Simulation summary

Q: What does DFT-r2SCAN give for Hf4Zr2Ga3N3 (C2/c)?
A: The volume is 15.6 Å³/atom.

Task: estimate the DFT-r2SCAN result for ZrVRu (Imma).
Answer: volume 16.3 Å³/atom

Task: estimate the DFT-PBEsol result for Au₇Ni (Fm-3m).
Answer: volume 16.3 Å³/atom

Task: estimate the DFT-r2SCAN result for SrCaGe2O6 (C2/c).
Answer: volume 14.3 Å³/atom

Task: estimate the CHGNet 0.3.0+D3(BJ) (machine-learned potential) result for Mg₂Cd₂S₃Se (Pmm2) (pressure: 2 GPa).
Answer: volume 23.6 Å³/atom

Q: What does HSE12s give for Bi₂Cd₂Sr (P-3m1)?
A: The volume is 32.8 Å³/atom.

Task: estimate the DFT-r2SCAN result for CoMo₂B₂ (Immm).
Answer: volume 10.1 Å³/atom

Q: What does r2SCAN+rVV10 give for NiNbAs₂ (P6₃/mmc) (treated as non-magnetic)?
A: The volume is 15.6 Å³/atom.
In the lab, NiNbAs2 (Pnma) shows a volume of 15.42 Å³/atom (diffraction).

Q: What does DFT-r2SCAN give for Au₂CuZr₆ (Fmmm)?
A: The volume is 20.6 Å³/atom.

Task: estimate the DFT-r2SCAN result for Zn₃LaGe (Cmcm).
Answer: volume 19.2 Å³/atom

Q: What does rev-vdW-DF2 give for Ru₂LuGeSi (Fmm2)?
A: The volume is 16.8 Å³/atom.

Q: What does r2SCAN0 give for LiBePO2F4 (Fdd2)?
A: The volume is 15.4 Å³/atom.

Q: What does DFT-r2SCAN give for SrMn2F6 (P-31m)?
A: The volume is 15.2 Å³/atom.

Q: What does r2SCAN+rVV10 give for TaTiSe₄ (P2/m)?
A: The volume is 22.1 Å³/atom.

Q: What does DFT-r2SCAN give for Al₄CoFe₂ (I4/mmm)?
A: The volume is 12.8 Å³/atom.

Q: What does r2SCAN+rVV10 give for Li3PaTe4 (P2/c)?
A: The volume is 27.3 Å³/atom.

Task: estimate the r2SCAN+rVV10 result for Be₂HgTe₃ (Cmc2₁).
Answer: volume 25.8 Å³/atom

Task: estimate the Hartree-Fock result for ZrHgCu₂Se₂Te₂ (Fmm2) (+1% isotropic strain within the (100) plane).
Answer: volume 33.2 Å³/atom

Q: What does DFT-r2SCAN give for ZnMgC₂N₄ (R-3m)?
A: The volume is 10.7 Å³/atom.

Q: What does vdW-DF-cx give for MgBiS2Br (C2/m)?
A: The volume is 23.3 Å³/atom.

Q: What does DFT-r2SCAN give for LaNi12B6 (Cmc21)?
A: The volume is 10.2 Å³/atom.
In the lab, it shows a volume of 10.37 Å³/atom (diffraction).

Q: What does DFT (LDA) give for Zn₄Mo (Im-3m)?
A: The volume is 19.2 Å³/atom.

Q: What does DFT-r2SCAN give for RhTiZr (Imma)?
A: The volume is 17.4 Å³/atom.

Q: What does EAM (force field) give for MgAuPd₂ (P4₂/mmc) (+1.5% uniaxial strain parallel to [110])?
A: The volume is 17.0 Å³/atom.